compound  space group  case  functional  remark  CBM effective mass [m0]  measured
BaBi₂Mg₂  P3̄m1, trigonal  -  PBEsol  -  0.05  -
zinc blende InP  -  -  WC  -  0.04  electron mass 0.077 m_e (at Γ)
GeSi5N8  Pm  -  AM05  doubtful  0.52  -
cubic GaP  -  -  MS2  -  0.33  electron mass 0.35 m_e (zincblende, X minimum)
zinc blende OZn  -  +2% biaxial strain in (001), no Poisson relaxation  PBE  -  0.12  unstrained OZn (P63mc): electron mass 0.24 mₑ
zinc blende SeZn  -  -  PBEsol  -  0.09  electron mass 0.14 m_e (298 K)
Al₂N₃Sc  I4̄m2, tetragonal  -  r2SCAN  -  0.49  -
CaIn2O2Cl4  C2/m  -  r2SCAN  -  0.47  -